{"compound": "β-Y2Si2O7", "space_group": "C2/m", "system": "temperature: 300", "method": "r²SCAN", "lattice thermal conductivity in its best direction at 300 K by the Boltzmann equation in r2SCAN [W/(m K)]": 10.81, "mean lattice thermal conductivity with one isotope of each element at 300 K by the Boltzmann equation in r2SCAN [W/(m K)]": 8.31, "share of the heat-carrying phonons' scattering that is by four-phonon collisions at 300 K by the Boltzmann equation in r2SCAN [%]": 15.5, "free path beyond which half of the heat is carried at 300 K by the Boltzmann equation in r2SCAN [nm]": 35.8, "lattice thermal conductivity along a at 300 K by the Boltzmann equation in r2SCAN [W/(m K)]": 10.67, "lattice thermal conductivity along b at 300 K by the Boltzmann equation in r2SCAN [W/(m K)]": 6.34, "measured": "thermal conductivity = 6.3 W/(m K) (polycrystal, 295 K, steady-state thermoreflectance)"}
{"compound": "Pd8Bi2As", "space_group": "C2/m", "method": "r²SCAN", "states at the Fermi level per eV per atom of its element (Pd 4d)": 0.35, "states at the Fermi level per eV per atom of its element (Bi 6s)": 0.077, "states at the Fermi level per eV per atom of its element (Bi 6p)": 0.49, "states at the Fermi level per eV per atom of its element (As 4s)": 0.13, "states at the Fermi level per eV per atom of its element (As 4p)": 0.43}
{"compound": "Y4Al4O11 (yttrium aluminum oxide)", "space_group": "Pm", "method": "r²SCAN", "electronic permittivity": 4.65, "ionic permittivity": 14.7, "refractive index": 2.16, "birefringence": 0.132, "reflectance below the gap": 0.134, "electronic polarisability [Å³ per formula unit]": 26.5}
{"compound": "ordered Mg0.5Cd0.5S", "space_group": "Pna21", "method": "r²SCAN", "electrons per atom (filled shells, Cd 4d)": 10, "band centre from the valence band top (filled shells, Cd 4d) [eV]": -7.12, "electrons per atom (filled shells, S 3p)": 5.4, "band centre from the valence band top (filled shells, S 3p) [eV]": -1.58}